Crystal & Space group & System & observed & Method & Result \\
\hline
KTlSe & No. 216 & - & - & HSE06 & net magnetic moment μ 0.00 μB per atom \\
Cs₂CuInBr₆ & No. 139 & - & - & HSEsol & net magnetic moment μ 0.00 μB per atom \\
Tl₂AgCuI₄ & No. 121 & - & - & r2SCAN & enthalpy of formation -0.49 eV/atom \\
Rb₂NaGaF₆ & No. 225 & - & - & r2SCAN & volume per atom 14.7 Å^3/atom \\
SnCdSeTe & No. 160 & neutral Se vacancy, cell size N_atoms = 28 & - & r2SCAN & DOS within ~0.4 eV of E_F 0.121 states/eV per atom \\
rock-salt ScN & Fm-3m & - & volume 10.94 Å³/atom (diffraction) & LDA & volume per atom 10.9 Å^3/atom \\
Th₄ReAu & No. 97 & - & - & r2SCAN & calculated energy band gap 0.00 eV \\
BaGeP₂Se₆ & No. 4 & - & - & r²SCAN+rVV10 & net magnetic moment μ 0.00 μB per atom \\
Ba₂AsCl & No. 166 & - & - & HSE06@PBE & calculated energy band gap 1.71 eV \\
TaNb3N4 & Imm2 & (100) surface, 7.3 Å film & - & PBEsol & DOS within ~0.2 eV of E_F 0.547 states/eV per atom \\
Li7Ag5S6 & P1 & - & - & r²SCAN+rVV10 & enthalpy of formation -0.91 eV/atom \\
NH₄SnCl₃ & No. 62 & - & - & r²SCAN+rVV10 & net magnetic moment μ 0.00 μB per atom \\
LiCaN & No. 131 & - & LiCaN (Pnma): formation enthalpy -0.749 eV/atom (powder, high-temperature oxide melt drop solution calorimetry) & r2SCAN & enthalpy of formation -0.76 eV/atom \\
Ba3Al2Si2 & Immm & - & volume 29.86 Å³/atom (diffraction) & r2SCAN & volume per atom 31.6 Å^3/atom \\
3R-MoSSe & - & free-standing 2D crystal, 4-layer slab & - & PBE+D3(BJ) & cleavage energy 0.66 J/m2 \\
RbLuS2 & R-3m & - & RbLuS2 (R-3m): band gap 4.0 eV (doped, band edge in photoluminescence excitation) & DD-r²SCANH with spin-orbit coupling & calculated energy band gap 3.90 eV \\